First-principles data

compound & space group & case & expt. & method & remark & result \\
\hline
VW6Mo & Cmmm & - & - & r2SCAN & - & CIELAB lightness L* 79; colour parameter a* 1; CIELAB b* 2; C* 3 \\
HfTiZn & P4/nmm & - & - & r2SCAN & - & Ti quadrupolar coupling magnitude 5.37 MHz; maximum titanium nuclear quadrupole resonance (NQR) frequency 1.15 MHz; Zn-site Vzz -2.14 ×10²¹ V/m²; asymmetry parameter of the electric field gradient at Zn 0.00; Zn quadrupolar coupling magnitude 6.30 MHz; maximum zinc nuclear quadrupole resonance (NQR) frequency 1.89 MHz \\
W2Ni3Si & P63/mmc & - & - & r2SCAN & - & paramagnetic Curie temperature θp 301 K \\
Al4ScZr & No. 216 & - & - & r2SCAN & - & mass per unit volume 3.809 g/cm3; average nearest-neighbor distance ⟨dNN⟩ 2.812 Å; lattice constant a 7.523 Å; average Zr-site bond length (16 nearest neighbors) 3.153 Å \\
Mg2RuSi & P63/mmc & - & - & r2SCAN & - & hyperbolic bandwidth 0.00 eV; average interband contribution to Im(ε) in the 800–2500 nm range 12 \\
Na2HPO3·5H2O & No. 31 & - & - & r²SCAN+rVV10 and r²SCAN & - & αe 3.60; polaronic binding energy of a conduction electron 231 meV; polaronic electron mass 1.8 m_0; mean polar LO phonon energy 61 meV \\
In2K2O6Sn & No. 12 & - & - & r2SCAN & - & me* 0.36 m_0 \\
PuBrF2 & Cmcm & - & - & r²SCAN+U & - & ⟨V_Bader⟩(Pu) 18.0 Å^3; ⟨V_Bader⟩(Br) 32.9 Å^3; ⟨V_Bader⟩(F) 12.7 Å^3 \\
2H-CuGaO2 & P63/mmc & - & CuGaO2 (Pna21): band gap 1.47 eV (powder, diffuse reflectance absorption edge) & PBEsol & - & calculated direct gap Eg,dir 1.714 eV \\
CaCrO4 & No. 141 & electron carriers & - & r²SCAN + spin-orbit coupling & - & (PF/τ)_max (300 K) 4.7 ×10¹⁰ W/(m K² s); (PF/τ)_max (600 K) 12 ×10¹⁰ W/(m K² s); (PF/τ)_max (900 K) 19 ×10¹⁰ W/(m K² s) \\
CoLi8O6 & No. 185 & - & - & r²SCAN+U shifted to the HSE06 gap & - & calculated offset of the absorption onset above the band gap 0.05 eV; photon energy at which the direct absorption coefficient reaches 10 μm⁻¹ 2.80 eV; 589 nm absorption coefficient due to k-conserving transitions 0.00 per μm; ideal solar conversion efficiency of a 0.5 micron thick PV cell without phonon-assisted absorption 8.9 % \\
BaIrPdGe2 & I-4m2 & - & - & r2SCAN & - & optical reflectivity R at 450 nm 37 %; optical reflectivity R at 550 nm 48 %; optical reflectivity R at 633 nm 54 %; optical reflectivity R at 650 nm 57 % \\
amorphous Y66Zr18Si9Hf7 oxide & - & - & - & r²SCAN+rVV10 & a learned potential made the glass & harmonic specific heat at 100 K 0.184 J/g·K; harmonic specific heat at 150 K 0.280 J/g·K; harmonic specific heat at 200 K 0.352 J/g·K; harmonic specific heat at 250 K 0.403 J/g·K; harmonic specific heat at 300 K 0.440 J/g·K; harmonic specific heat at 400 K 0.486 J/g·K \\
(11-20) C40 Si2Ta surface & No. 181 & slab thickness = 3.2 Å & bulk Si2Ta (P6422): band gap 0 eV (a metal, no gap) & HSE06 & - & calculated band gap 0.00 eV \\
RbNaSO4 & P21/m & - & - & r2SCAN & - & Rb-site Vzz 2.81 ×10²¹ V/m²; asymmetry parameter of the electric field gradient at Rb 0.41; Rb quadrupolar coupling magnitude 9.06 MHz; maximum rubidium nuclear quadrupole resonance (NQR) frequency 4.65 MHz; Na-site Vzz -1.14 ×10²¹ V/m²; asymmetry parameter of the electric field gradient at Na 0.22 \\
C2Nb4SSn & No. 187 & - & - & r2SCAN & - & DOS at EF with SOC 0.38 per eV per atom \\